1. 2H-AlP, Fᵢ×, 36-atom host supercell: LDA calculated widest band gap in the vicinity of the Fermi level 1.840 eV, calculated E_LUMO − E_HOMO 0.000 eV; vs expt.: undoped AlP (F-43m): band gap = 2.45 eV (300 K)
2. MnAlF5 (Cmcm), double counting: following, kelvin: 600: PBEsol+DMFT at 600 K magnetic-ion character at the poorer band edge in DMFT, set to 0 if gapless or if a wide band determines the gap 79 %, average long-lived magnetic moment of the Mn atoms from DMFT 4.9 Bohr magnetons
3. MnO₂ (Pnnm), transition: Néel: r2SCAN+U fit to orders Curie-Weiss temperature from energy mapping 27 K, width of the magnon spectrum from mapping the energies of magnetic orders onto a spin model 40 meV, magnon velocity from energy mapping 4.0 km/s; vs expt.: MnO2 (phase not stated): Curie-Weiss temperature = -480 K
4. CaCo2NiB2 (Cmmm), no spin: r2SCAN formation energy -0.3 eV atom⁻¹
5. Ta (Im-3m): PBE K_0 203 GPa; vs expt.: bulk modulus = 200 GPa (298 K, isothermal)
6. GaSTeTl (R3m), ultrathin sheet, 4 monolayers: LDA (remark: doubtful: it includes the strain energy of another functional's geometry) energy of cleavage 0.2 J m-2
7. AsNa (P2₁/c), gap: G0W0, wavelength: 589, thickness: 100: r2SCAN calculated Kane energy E_P of the lowest direct interband transition 0.78 eV
8. BaBi₂MgMn (I4̄m2): r2SCAN site magnetic moment (max.) 4.32 Bohr magnetons, μ_0M 0.00 T, energy of the lowest non-ferromagnetic order relative to the ferromagnetic state -86 meV per magnetic atom
9. Al₉CoEuPd (P6̄m2), Co_Al× (10-fold site), 24-atom host supercell: PBEsol (remark: doubtful) density of states within about 0.4 eV of the Fermi energy 0.546 states/eV per atom, spin polarisation of the electronic states near the Fermi level 50.38 %
10. arsenopyrite-type AsFeTe: HSE06 calculated E_g^dir 0.48 eV
11. AlCl₇Se (R3m): r2SCAN+D4 mass per unit volume 2.13 g cm⁻³, E_hull (compound itself excluded from the hull) 19 meV per atom
12. Cr3Si-type HgTi₃: PBE mean atomic volume 18 Å³ per atom; vs expt.: volume = 17.44 Å³/atom (diffraction)
13. Nb2Si (I4/mcm): r2SCAN formation energy -0.6 eV atom⁻¹
14. BeS₂Zn (I4̄2d): HSE06 calculated E_g^dir 4.15 eV
15. La₂O₂Se (P3̄m1), uniaxial [0001] strain of +2.25%: PET-MAD-S 1.6 (machine-learned potential) mean κ_lat (T = 300 K) 8.298 W/mK, κ_L perpendicular to c at 300 K 8.951 W/mK, lattice thermal conductivity κ_L along c at 300 K 6.993 W/mK, Tr(κ_L)/3 at 300 K with zero isotopic mass variance 8.489 W/mK
16. C11b PdTi₂, (001) in-plane biaxial strain of -1.5%: PBEsol density of states within about 0.2 eV of the Fermi energy 0.666 states/eV per atom, avg. Fermi velocity v_F 3.961 10⁵ m/s, directionally averaged bare plasma frequency 4.544 eV, intraband plasma frequency ω_p (E ∥ ab) 4.692 eV, free-carrier plasma energy in the c direction 4.231 eV, (ρλ)_avg over directions 10.93 10⁻¹⁶ Ω m²
17. zinc-blende ZnS (F-43m), at 3 GPa: PBEsol C44 48.52 GPa, VRH Poisson's ratio 0.337, longitudinal sound velocity v_l (polycrystalline) 5.630 km/s, shear sound speed (polycrystalline) 2.790 km/s, θ_D^el 352.5 K; vs expt.: ZnS (F-43m) at ambient pressure: transverse speed of sound = 2.776 km/s (295 K, Voigt-Reuss-Hill average of measured elastic constants); ZnS (cubic, F-43m) at ambient pressure: Debye temperature = 315 K (300 K); ZnS (sphalerite, F-43m) at ambient pressure: Poisson's ratio = 0.29 (CVD material), longitudinal speed of sound = 5.38 km/s; ZnS (zincblende, F-43m) at ambient pressure: C44 = 46.1 GPa (300 K)
18. Fe₅Pd (P6̄m2): EAM (force field) K_0 117 GPa
19. CaH₂Pd (P4/mmm): r2SCAN mean atomic volume 12 Å³ per atom
20. Mo (Im3̄m), (001) in-plane biaxial strain of +1.6%: LDA ρ_0λ within the basal plane 6.062 10⁻¹⁶ Ω m², ρλ along the c-axis 5.835 10⁻¹⁶ Ω m²
21. LiMnBr3 (P6322): r2SCAN+U+rVV10 formation energy -1.4 eV atom⁻¹
22. CaCO3 (P212121): an optimally tuned hybrid calculated band gap 9.8 eV
23. CMoV (P3m1): PET-OMat-S (machine-learned potential) formation energy -0.4 eV atom⁻¹
24. GaO₄V (C2/m): r2SCAN shear modulus μ 64 GPa, Young's modulus of elasticity 170 GPa